First-principles data

- Zn6RuCa2 (P-3m1): r2SCAN shortest Ru–Zn bond length 2.56 angstrom, shortest Ca–Zn bond length 3.04 angstrom
- PuKCs2O5 (Immm): r2SCAN+U hull distance 22 meV per atom, ρ_calc 5.58 g/cc
- K6AgBr5 (C2/m): r2SCAN+SOC hole-band spin splitting 0.00 meV, linear spin-splitting coefficient for holes 0.00 eV Å, spin splitting ΔCB 0.00 meV, conduction-band spin-splitting coefficient α 0.00 eV Å
- P-4m2 AlGaAs2 (001) [zincblende (100)] covered by I-42d MgSiAs2 (001), lattice match 3: r2SCAN+rVV10 with dielectric-dependent hybrid r2SCAN band edges (remark: not checked against measurements) valence band step from the substrate to the film -0.12 eV, conduction band step from the substrate to the film 0.00 eV
- Ga2ZnZr2 (Fdd2): r2SCAN Ga 4p orbital occupancy per atom 2.6, Ga 4p-band center vs. EF (occupied states) -2.75 eV
- CaNaAsO4 (Pnma), evaluated at temperature T = 300 K: r2SCAN κ_lat (a axis) 3.1 W m⁻¹ K⁻¹, b-axis lattice thermal conductivity 4.2 W m⁻¹ K⁻¹, phonon thermal conductivity parallel to c 3.8 W m⁻¹ K⁻¹
- Pt4RhCr (Fddd): r2SCAN Fermi-level density of states 1.38 per eV per atom
- Rh2GeS5 (P-1): r2SCAN+rVV10 volume per atom 18.1 Å³/atom
- MoSe2 monolayer supported on Os (10-10): r2SCAN+rVV10 work of separation without relaxation 1.44 J/m², interlayer distance 2.35 angstrom, work function Φ of the contact 5.17 eV, change in vacuum level upon adsorption of the 2D material -0.586 eV
- manganous oxide (P6_3mc), in the CdO lattice: HSE06 (remark: without LO-TO splitting) highest phonon wavenumber at q = 0 (without LO–TO splitting) 401 cm^-1; vs experiment: unstrained MnO (rock salt, paramagnetic, Fm-3m): highest zone-centre phonon 262.1 cm⁻¹ (300 K, inelastic neutron scattering)
- MgAl2S4 (R-3m), Mg vacancy, in the growth that favours it most: r2SCAN+rVV10 with HSE06 band edges (remark: further charges may be stable) energy of formation for net charge +1 with the electron chemical potential at the VBM 2.23 eV, energy of formation for net charge 0 with the electron chemical potential at the VBM 2.72 eV, energy of formation for net charge -1 with the electron chemical potential at the VBM 3.47 eV, energy of formation for net charge -2 with the electron chemical potential at the VBM 4.87 eV
- Zn2PtZr (Cmcm): r2SCAN Fermi-level density of states 0.61 per eV per atom